Simulation summary

Calculations on Ra2BaWO6 in Fm-3m, No. 225 with r2SCAN yield a modulus of rigidity of 21 GPa and a modulus of elasticity of 58 GPa. With r2SCAN, we obtain for Zr4Ag in I4/mmm a modulus of rigidity of 41 GPa and a modulus of elasticity of 108 GPa. With r2SCAN, we obtain for NbVCo in Imma, No. 74 a modulus of rigidity of 84.3 GPa, a modulus of elasticity of 222 GPa, a ν of 0.32, a density of 8.15 g cm⁻³, a K of 203 GPa and an A^U of 0.27. With r2SCAN, we obtain for Nb3W in Fm-3m, No. 225 a modulus of rigidity of 37.2 GPa, a modulus of elasticity of 105 GPa, a ν of 0.42, a density of 11.1 g cm⁻³, a K of 208 GPa and an A^U of 1.8. With r2SCAN, we obtain for Nb6RhIr in Pm-3, No. 200 a modulus of rigidity of 103 GPa, a modulus of elasticity of 267 GPa, a ν of 0.30, a density of 10.4 g cm⁻³, a K of 223 GPa and an A^U of 0.57. Calculations on Ti2PdPt3 in Cmmm, No. 65 with r2SCAN yield a modulus of rigidity of 94.4 GPa, a modulus of elasticity of 248 GPa, a ν of 0.32, a density of 14.4 g cm⁻³, a K of 224 GPa and an A^U of 0.32. Calculations on ScHfSn4 in Amm2, No. 38 with r2SCAN yield a modulus of rigidity of 47.3 GPa, a modulus of elasticity of 118 GPa, a ν of 0.25, a density of 8.37 g cm⁻³, a K of 78.5 GPa and an A^U of 0.42. Calculations on Mg12PtIn3 in P4/mmm with r2SCAN yield a modulus of rigidity of 22.6 GPa, a modulus of elasticity of 59.0 GPa, a ν of 0.30, a density of 4.11 g cm⁻³, a K of 50.2 GPa and an A^U of 0.66. With r2SCAN, we obtain for LaB2O4F in Pbca, No. 61 a modulus of rigidity of 36 GPa and a modulus of elasticity of 94 GPa. With r2SCAN, we obtain for Y2NiRh in Amm2, No. 38 a modulus of rigidity of 30.6 GPa, a modulus of elasticity of 82.5 GPa, a ν of 0.35, a density of 6.82 g cm⁻³, a K of 90.6 GPa and an A^U of 0.73. With r2SCAN, we obtain for Zr5Sn3Se in P63/mcm, No. 193 a modulus of rigidity of 73.2 GPa, a modulus of elasticity of 182 GPa, a ν of 0.24, a density of 7.60 g cm⁻³, a K of 116 GPa and an A^U of 0.04. As measured, PbHoCuSe3 (orthorhombic) has a density of 7.806 g/cm³ (X-ray). Calculations on PbHoCuSe3 in Pnma with r2SCAN yield a modulus of rigidity of 26.1 GPa, a modulus of elasticity of 67.1 GPa, a ν of 0.29, a density of 7.72 g cm⁻³, a K of 52.4 GPa and an A^U of 0.62. With r2SCAN, we obtain for epsilon-silver vanadium oxide a modulus of rigidity of 34.2 GPa, a modulus of elasticity of 91.0 GPa, a ν of 0.33, a density of 4.86 g cm⁻³, a K of 74.4 GPa and an A^U of 1.8. With r2SCAN, we obtain for InZr2(PO4)3 in R-3c, No. 167 a modulus of rigidity of 49.7 GPa, a modulus of elasticity of 132 GPa, a ν of 0.32, a density of 3.60 g cm⁻³, a K of 125 GPa and an A^U of 0.71. In the lab, CsS3 (P-1) shows a density of 3.076 g/cm³ (triclinic). Calculations on CsS3 in P-1 with r2SCAN+rVV10 yield a modulus of rigidity of 8.6 GPa, a modulus of elasticity of 21.8 GPa, a ν of 0.27, a density of 3.15 g cm⁻³, a K of 15.2 GPa and an A^U of 0.91. Calculations on Dy(IO3)3·2H2O in P-1, No. 2 with r2SCAN+rVV10 yield a modulus of rigidity of 20.9 GPa, a modulus of elasticity of 52.0 GPa, a ν of 0.24, a density of 5.16 g cm⁻³, a K of 31.0 GPa and an A^U of 1.1. Calculations on NaNb5Se8 in C2/m, No. 12 with r2SCAN yield a modulus of rigidity of 35 GPa and a modulus of elasticity of 91 GPa. Calculations on SrGaP in Pnma with r2SCAN yield a modulus of rigidity of 34 GPa and a modulus of elasticity of 83 GPa. Calculations on Ti4Al2CO in P-3m1, No. 164 with r2SCAN yield a modulus of rigidity of 111 GPa, a modulus of elasticity of 269 GPa, a ν of 0.21, a density of 4.25 g cm⁻³, a K of 155 GPa and an A^U of 0.09. In the lab, MoSe2 (2H, P63/mmc) shows a bulk modulus of 45.7 GPa (high-pressure X-ray diffraction). In the lab, MoSe2 (hexagonal, P63/mmc) shows a density of 6.9 g/cm³ (298 K). With r2SCAN+rVV10, we obtain for 3R-molybdenum diselenide in R3m, No. 160 a modulus of rigidity of 34.0 GPa, a modulus of elasticity of 83.0 GPa, a ν of 0.22, a density of 6.81 g cm⁻³, a K of 37.1 GPa and an A^U of 4.2. Calculations on hexagonal terbium indate in P63cm, No. 185 with r2SCAN yield a modulus of rigidity of 64.4 GPa, a modulus of elasticity of 170 GPa, a ν of 0.32, a density of 7.57 g cm⁻³, a K of 160 GPa and an A^U of 0.09. Calculations on TiNbOs in Cmcm, No. 63 with r2SCAN yield a modulus of rigidity of 118 GPa and a modulus of elasticity of 302 GPa. Calculations on phosphorus monoxide (PO) in P-1, No. 2 with r2SCAN+rVV10 yield a modulus of rigidity of 15 GPa and a modulus of elasticity of 39 GPa. With r2SCAN, we obtain for Sc2Rh3Ga in P-3m1 a modulus of rigidity of 75.7 GPa, a modulus of elasticity of 197 GPa, a ν of 0.30, a density of 8.44 g cm⁻³, a K of 169 GPa and an A^U of 0.03.